I-42d CuGaTe2(110) on F-43m CdS(110); r2SCAN+rVV10 with HSE06 band edges; valence offset (film less substrate) 1.63 eV
In2Sn3Br8 (C2/m); r2SCAN+rVV10; mean electron mass 0.45 electron masses
Zr3NbMoMnGe3(051) surface (No. 44); r2SCAN; surface energy 2.0 J/m²
Be6BN4 (No. 164); r2SCAN; density 2.68 g/cm³; energy above competing phases 215 meV/atom; cohesive energy 5.28 eV/atom; states at Fermi level 0.05 per eV per atom
TaNb3P4O4 (Cm); r2SCAN; mean distance from the P site to its first shell of neighbours 2.520 Å
Sn2TeI2 (R-3m); r2SCAN+rVV10; energy above hull 13 meV/atom; cohesive energy 2.88 eV/atom; density 5.54 g/cm³; formation energy with spin-orbit coupling -0.397 eV/atom
SrHgO2 (R-3m); r2SCAN; volume 20 Å³ per atom [measured: SrHgO2 (P3221): volume 20.14 Å³/atom (diffraction)]
TiMo2C2 (C2/c); r2SCAN; volume 12 Å³ per atom
MnAmSe3 (No. 63); HSE06; theoretical gap of one spin 1.45 eV
KCdCl3 (No. 62); r2SCAN+rVV10; mean electron mass 0.44 electron masses
Pd3Pb3Bi4(112) surface (No. 87); r2SCAN+rVV10; surface energy 0.7 J/m²
MgWO4 (P2/c); r2SCAN; hole mass (at 18° from a) 2.2 m_e; hole mass (along b) 2.7 m_e; hole mass (at 18° from the normal to the ab plane) 3.3 m_e
Al2SbO6 (No. 136); r2SCAN; elastic constant (C11) 300 GPa; elastic constant (C12) 204 GPa; elastic constant (C13) 125 GPa; elastic constant (C33) 485 GPa; elastic constant (C44) 109 GPa; elastic constant (C66) 192 GPa
K2MgHgF6 (No. 225); r2SCAN; nearest neighbours (Mg–F) 1.97 Å; nearest neighbours (Hg–F) 2.27 Å; nearest neighbours (K–F) 3.00 Å
C18H10N2S2 (Pmn21); r2SCAN+rVV10; electron mass (along c) 6.0 m_e; electron mass (along a) 7.2 m_e; electron mass (along b) 19 m_e
HfMnGe (No. 62); r2SCAN; net moment 0.0 μB per atom
Ca2In3Sn3 (No. 47); r2SCAN; nearest neighbours (In–In) 3.26 Å; nearest neighbours (Ca–Sn) 3.27 Å; nearest neighbours (In–Sn) 3.30 Å
MgIn2GeO6 (No. 146); r2SCAN (remark: signs depend on the cell's orientation); ions' part of the Pockels coefficient (r13) -2.26 pm/V; ions' part of the Pockels coefficient (r33) -1.91 pm/V; ions' part of the Pockels coefficient (r11) -0.28 pm/V; ions' part of the Pockels coefficient (r22) -0.25 pm/V; ions' part of the Pockels coefficient (r51) -0.23 pm/V; ions' part of the Pockels coefficient (r41) 0.07 pm/V
C11b Cr2Al (I4/mmm), +1.6% biaxial strain in the (110) plane; HISS; volume 12 Å³ per atom
GdTa3O9 (No. 62); r2SCAN; mean Bader basin volume (Gd) 14.2 Å³; mean Bader basin volume (Ta) 8.9 Å³; mean Bader basin volume (O) 12.5 Å³
Ag2NiVSe4 (P-42m); r2SCAN+rVV10; elastic constant (C11) 51.6 GPa; elastic constant (C12) 16.2 GPa; elastic constant (C13) 16.1 GPa; elastic constant (C33) 66.5 GPa; elastic constant (C44) 7.4 GPa; elastic constant (C66) 4.5 GPa
ScAsO3 (No. 160), at a temperature of 600 K; r2SCAN; median free path (heat carriers) 36 nm; median speed (heat carriers) 2.9 km/s; median lifetime (heat carriers) 12 ps
Cs2HgCl2F2 (No. 139); r2SCAN+rVV10; mean Bader charge (Cs) 0.88 e; mean Bader charge (Hg) 1.09 e; mean Bader charge (Cl) -0.64 e; mean Bader charge (F) -0.79 e
TiTaSbO6 (No. 2); r2SCAN; energy of formation -2.7 eV per atom